At the r2SCAN level, Y4NiAg (F-43m) shows an atomic volume of 25.0 Å3/atom.
According to PBEsol, orthorhombic Y2AlN3 (Immm) has an atomic volume of 12.5 Å3/atom.
According to r2SCAN, hexagonal BaEuCd4 (P6/mmm) has an atomic volume of 30.1 Å3/atom.
According to r2SCAN+rVV10, hexagonal ZrNi2Be3 (P6/mmm) has an atomic volume of 11.1 Å3/atom.
In the lab, CdS (P63mc) shows a volume of 25.12 Å³/atom (diffraction). At the HSE06 level, wurtzite CdS (P63mc) shows an atomic volume of 25.5 Å3/atom.
According to r2SCAN, hexagonal Re6RuPt (P-6m2) has an atomic volume of 14.5 Å3/atom.
According to MACE-MPA-0 (machine-learned potential), tetragonal Y2BiO2 (I4/mmm) (uniaxial [100] strain of +1.2%) has an atomic volume of 20.6 Å3/atom.
At the r2SCAN level, trigonal Ti8C3As2N3 (P-3m1) shows an atomic volume of 11.3 Å3/atom.
According to r2SCAN, monoclinic YBiO4 (C2/c) has an atomic volume of 13.2 Å3/atom.
When SnO2 (P42/mnm) is measured, the volume is 11.92 Å³/atom (diffraction). According to r2SCAN, hexagonal tin(IV) oxide (P63/mmc) has an atomic volume of 28.8 Å3/atom.
According to r2SCAN, orthorhombic Ta2CoRh5 (Pbam) has an atomic volume of 14.2 Å3/atom.
According to r2SCAN, Sc3Sn4B (P-1) has an atomic volume of 21.0 Å3/atom.